Computed values

crystal	symmetry	functional	vibrational entropy at 50 K [J/(mol K)]	vibrational entropy at 100 K [J/(mol K)]	vibrational entropy at 200 K [J/(mol K)]	vibrational entropy at 298 K [J/(mol K)]	vibrational entropy at 600 K [J/(mol K)]	vibrational entropy at 1000 K [J/(mol K)]	lab value
ScHfTaO6	P42nm	r²SCAN	10.8	40.5	108.9	170.1	304.2	413.1	-
Sr2FeSbO6	P21/c	r2SCAN+U	14	57	147	220	374	497	-
CuBO2	I-42d	r²SCAN	5.2	18.4	42.8	64.8	117.6	164.0	-
NaHoP2O7	P21/c	r²SCAN	18	60	141	208	356	484	-
NiCr2O4	Ima2	r2SCAN+U	3.5	18.9	63.0	107.1	209.3	293.3	NiCr2O4 (I41/amd): standard entropy 140 J/(mol K) (polycrystal, 298.15 K, adiabatic calorimetry)
cubic CdO2	-	r²SCAN	6.6	21.3	49.8	72.3	118.2	155.1	-
ScIn(AsO4)2	I-4m2	r²SCAN	11	50	142	221	394	536	-
TeOF2	P21	r2SCAN+rVV10	12.4	34.0	72.8	102.8	164.8	214.0	-
NaBiCu2F8	I422	r²SCAN	31	100	228	326	521	671	-
Cs2V4O9	P42/m	r2SCAN+U	50	123	252	354	574	754	-
CoZrBr6	C2/c	r2SCAN+U+rVV10	60.8	146.4	264.8	340.0	476.8	578.4	-
ReGaSi	P4/nmm	r²SCAN	3.6	19.2	52.2	77.4	126.3	163.8	-
Gd2Mo2O7	I41/a	r2SCAN+U	19	63	155	234	403	537	-
6H-ZnSe	-	r²SCAN	9.2	26.2	53.6	72.0	106.0	131.2	ZnSe (α, F-43m): standard entropy 71.94 J/(mol K) (298.15 K)
triclinic Sr2V2O7	-	r²SCAN	23	75	172	248	409	541	-
La2Rh3Sn5	Ibam	r²SCAN	58	162	310	405	576	703	-